| Compound | Symmetry | System | Functional | Remark | Result | measured |
|---|---|---|---|---|---|---|
| monoclinic ZnHg₂Te₃ | Cc, monoclinic | Zn-site Al, under the most favorable growth conditions for the defect | r²SCAN+rVV10 with HSE06 band edges | further charges may be stable | formation energy with the Fermi level at midgap -0.08 eV | - |
| rhombohedral Rb₃TeO₃F₃ | R3, rhombohedral | - | DFT (r2SCAN) | - | mean Bader basin volume V_Bader of Rb 26.4 Å3; mean Bader basin volume V_Bader of Te 9.0 Å3; mean Bader basin volume V_Bader of O 18.6 Å3; mean Bader basin volume V_Bader of F 15.5 Å3 | - |
| HgCr2O4 | Fd-3m | - | r²SCAN+U | - | atomic volume 12 Å^3/atom | volume = 11.53 Å³/atom (293 K, diffraction) |
| monoclinic AgRb₂As₃Se₆ | P2₁/c, monoclinic | Se vacancy, 4e position (0.25, 0.58, 0.96), grown under conditions most conducive to this defect | r²SCAN+rVV10 with HSE06 band edges | further charges may be stable | formation energy with the Fermi level at midgap 0.72 eV | - |
| CaTiO₃(010) with a Ba₄Sb₂O(001) overlayer | - | - | r²SCAN+rVV10 | - | ideal work of separation (W_sep) 0.89 J m-2; smallest cross-interface atomic separation 2.63 angstrom; dipole-induced potential shift at the interface -0.54 eV | - |
| tetragonal InRu₄Ti₅ | P4/mmm, tetragonal | - | DFT (r2SCAN) | - | colour parameter L* 81; CIE a* 1; color parameter b* -1; CIELAB chroma C* 1 | - |
| orthorhombic GaNH₃F₃ | Aem2, orthorhombic | n-type conduction | r²SCAN+SOC | - | thermopower at 600 K for a doping level of 1e+18 cm⁻³ -503 uV/K; thermopower at 600 K for a doping level of 1e+19 cm⁻³ -307 uV/K; thermopower at 600 K for a doping level of 1e+20 cm⁻³ -130 uV/K | - |
| triclinic Mg₄In₂O₈ | P1̄, triclinic | - | DFT (r2SCAN) | - | calculated bandgap energy 3.2 eV | - |
| orthorhombic MoTi₄GeSi₂ | Imm2, orthorhombic | - | DFT (PBEsol) | - | DOS near EF (about ±0.2 eV) 0.635 states/eV per atom | - |
| β-Al0.75In0.5Ga0.75O3/β-Al0.25Ga1.75O3 on β-Al0.75In0.5Ga0.75O3(001) | - | - | a dielectric-dependent hybrid+SOC | - | Ec(β-Al₀.₂₅Ga₁.₇₅O₃) - Ec(β-Al₀.₇₅In₀.₅Ga₀.₇₅O₃) 0.020 eV; calculated band gap Eg of β-Al₀.₇₅In₀.₅Ga₀.₇₅O₃ 4.942 eV; calculated band gap Eg of β-Al₀.₂₅Ga₁.₇₅O₃ 4.954 eV | - |
| trigonal SnP | P3̄m1, trigonal | - | vdW-DF-cx | - | atomic volume 25 Å^3/atom | - |
| Si(110)–CoGa interface | - | - | r²SCAN with HSE06 band edges | this method failed a lab check: a barrier's change between two nitrides or other such compounds on Si or Ge | barrier height ΦBn 0.626 eV; barrier height ΦBp 0.493 eV | - |
| tetragonal In₂CdPo₄ | I4̄, tetragonal | - | r²SCAN+rVV10 | - | N(EF) with SOC 0.003 per eV per atom | - |
| (1 1 0)-oriented orthorhombic Zn₂SiO₅ surface | Imm2, orthorhombic | half a plane of O termination above ZnO | DFT (r2SCAN) | - | outward shift δz of outer O atoms with respect to mid-slab -0.08 angstrom | - |
| rhombohedral Sn₄Tl | R3̄m, rhombohedral | - | DFT (r2SCAN) | - | atomic volume 34 Å^3/atom | - |
| Rb2ZnSn | Cmcm | - | hybrid DFT (HSE06) | - | calculated minimum direct band gap 0.98 eV; calculated Eg (with SOC) 0.84 eV; calculated lowest direct energy gap with spin–orbit effects 0.99 eV | - |
| trigonal NiHgSrF₆ | P3̄1c, trigonal | - | r²SCAN+U | - | electric field gradient (EFG) Vzz at strontium nuclei 0.31 ×10²¹ V/m²; EFG asymmetry (Sr) 0.00; absolute value of eQV_zz/h at the strontium nucleus 2.25 MHz; highest zero-field quadrupole resonance frequency of the Sr nuclei 0.375 MHz; EFG asymmetry (Ni) 0.00 | - |
| trigonal Cu₂Pt₇ | P3̄1m, trigonal | - | DFT (r2SCAN) | - | bulk modulus B0 248 GPa | - |
| tetragonal Sn₂In₂Sr | I4/mmm, tetragonal | - | DFT (r2SCAN) | - | average Bader charge of Sr 1.45 e; average Bader charge of In -0.18 e; average Bader charge of Sn -0.55 e | - |
| scheelite-type TcKO₄ | - | - | DFT (r2SCAN) | - | modulus of rigidity (G) 13.1 GPa; modulus of elasticity 33.5 GPa; lateral contraction ratio ν 0.28; ρ 3.31 g/cm^3; modulus of hydrostatic compression 25.1 GPa; universal elastic anisotropy index 0.38 | - |
| rhombohedral HgNa₄As₂ | R3̄m, rhombohedral | - | r²SCAN+rVV10 | - | in-plane (ab) hole effective mass 1.1 m_e; effective mass of holes in the c direction 1.5 m_e | - |
| Zn3GaAlS6 | R3m | - | DFT (PBEsol) | - | formation energy -0.8 eV/atom | - |
| Ti4TaGe3 | I4/mcm | - | DFT (r2SCAN) | - | atomic volume 16 Å^3/atom | - |
| orthorhombic CuNiSc | Cmcm, orthorhombic | - | DFT (r2SCAN) | - | λe-ph 0.33; partial λ of the lowest three phonon branches relative to λ_tot 32 %; critical temperature for superconductivity 0.00 K; superconducting Tc from anisotropic theory 0.00 K; phonon-enhanced Sommerfeld coefficient 6.5 mJ/(K² mol of formula units); spin-summed density of states at the Fermi energy 0.69 per eV per atom | - |